Computed values

[r²SCAN] PrNi2As2 (space group P4/nmm): ρ × λ (worst axis) = 32.7 ×10⁻¹⁶ Ω m²
[r²SCAN+D3(BJ)-ATM] In4AsPSb2 (space group I-4), -1% uniaxial strain along [001]: mean atomic volume = 30 A^3/atom
[r²SCAN shifted to the HSE06 gap] Ba4MnGa2S6F4 (space group #64): refractive index n_a at 589 nm = 2.06, refractive index n_b at 589 nm = 2.12, RI at 589 nm (along c) = 2.08
[r²SCAN+U] Pb2TiVO6 (space group #107): calculated E_g^dir = 1.84 eV
[a photovoltaic cell's simulation (drift-diffusion, with HSE06's gap and AMSET on r²SCAN's bands)] Sr5Bi2Se2S6 (space group #164): PCE under solar illumination = 2.24 %, fill factor under solar illumination = 50 %, short-circuit current density J_sc normalized to solar irradiance = 249 mA/W, open-circuit voltage under solar illumination = 0.18 V
[r²SCAN] HfZrAg (space group #107): G-modulus = 50.1 GPa, modulus of elasticity = 131 GPa, lateral contraction ratio ν = 0.31, crystal density = 10 g/cc, bulk modulus −V(∂P/∂V) = 114 GPa, elastic anisotropy index Aᵁ = 0.77
[r²SCAN] SrAgO2 (space group C2/m), at 600 K: phonon thermal conductivity (κ_ph) = 2.7 W m-1 K-1, lattice thermal conductivity without isotope scattering = 2.7 W m-1 K-1, polycrystalline lattice thermal conductivity (100 nm grain size) = 2.2 W m-1 K-1, lattice thermal diffusivity α_L = 1.0 mm²/s, C_V per unit volume = 2.58 MJ/(m³ K), heat-capacity-weighted anharmonic phonon linewidth as a percentage of frequency = 4.5
[r²SCAN] SrRu2Zn2C (space group P4/mmm): Ru 4d orbital occupancy per atom = 7.5, DOS-weighted average of E − E_F over occupied Ru 4d states = -2.33 eV, Zn 3d orbital occupancy per atom = 10, DOS-weighted average of E − E_F over occupied Zn 3d states = -7.18 eV, C 2p orbital occupancy per atom = 3.2, DOS-weighted average of E − E_F over occupied C 2p states = -4.28 eV
[r²SCAN+rVV10] La2Ge2Bi (space group #65): minimum Ge–Ge interatomic distance = 2.55 angstrom, d_NN(Ge–Bi) = 3.01 angstrom, d_NN(La–Ge) = 3.17 angstrom
[r²SCAN+SOC] SrBr2 (space group #62), electron carriers: largest ratio of power factor to scattering time at 300 K with a thermopower of at least 100 μV/K in magnitude = 2.4 ×10¹⁰ W/(m K² s)
[r²SCAN] LaMg8Ni4 (space group #139): E_form = -0.1 eV per atom
[r²SCAN+SOC] C12H10O2 (space group #14): VB spin splitting = 0.00 meV, valence-band spin-splitting coefficient α = 0.00 eV Å, spin-orbit-induced spin splitting in the conduction band = 0.00 meV, conduction-band spin-splitting constant α = 0.00 eV Å
[r²SCAN+rVV10 with dielectric-dependent hybrid r²SCAN band edges] AlGaAs2(001) [zincblende (100)]/MgGeP2(001) (remark: not checked against measurements): barrier height for holes going from the film to the substrate = 0.46 eV, barrier height for electrons going from the substrate to the film = 0.05 eV
[r²SCAN+rVV10] FeMoSi2N4F2 (space group #8): crystal density = 4.68 g/cc, energy relative to competing phases = 70 meV atom⁻¹, cohesive energy = 5.62 eV per atom
[r²SCAN] Ni3IrGe4 (space group #6), 193Ir Mössbauer parameters: Ir IS vs. Ir metal = -0.30 mm/s
[r²SCAN+rVV10 shifted to the HSE06 gap] CsLuZnS3 (space group #63): refractive index n_a at 589 nm = 2.28, refractive index n_b at 589 nm = 2.18, RI at 589 nm (along c) = 2.30
[r²SCAN+rVV10] C10H12BrNO3S (space group #4): N-site V_zz = -10.4 ×10²¹ V/m², η of the EFG at N = 0.22, magnitude of the N quadrupole coupling constant = 5.16 MHz, highest N NQR frequency = 4.15 MHz, S-site V_zz = 2.83 ×10²¹ V/m², η of the EFG at S = 0.19
[r²SCAN+rVV10] AgNO2 (space group #44): d_NN(N–O) = 1.25 angstrom, d_NN(Ag–N) = 2.26 angstrom
[r²SCAN] TaAlGe (space group Fdd2): Ta-site V_zz = -5.44 ×10²¹ V/m², η of the EFG at Ta = 0.38, magnitude of the Ta quadrupole coupling constant = 417 MHz, highest Ta NQR frequency = 88.0 MHz, Al-site V_zz = -2.72 ×10²¹ V/m², η of the EFG at Al = 0.23
[B3PW91] AgAlSe2 (space group #84): calculated lowest direct bandgap = 4.097 eV; vs lab value: AgAlSe2 (I-42d): band gap = 2.7 eV (powder, diffuse reflectance)
[r²SCAN] VMoCr2 (space group P4/mmm): magnetic moment = 0.2 μB/atom
[HSE] amorphous La20Al20O60, Al-site Fe, site-to-site average (remark: this method failed its lab check; a learned potential made the glass): trap level E_t − E_v (0/1+) = 0.86 eV, donor ionization energy (0/1+) = 4.41 eV, acceptor ionization energy (1-/0) = 3.25 eV, trap depth E_c − E_t (1-/0) = 2.02 eV, trap level E_t − E_v (2-/1-) = 4.79 eV, trap depth E_c − E_t (2-/1-) = 0.48 eV
[AMSET without the carriers' screening of phonons (r²SCAN's bands fitted to HSE06's, with spin-orbit coupling)] CuAu2TaTe4 (space group #111), temperature: 600, bands: hse06, carriers: holes, doping: 19: thermoelectric power from AMSET for 10¹⁹ holes/cm³ at 600 K = 323 uV/K
[r²SCAN] Sr3Au8Al3 (space group #12): E_form = -0.7 eV per atom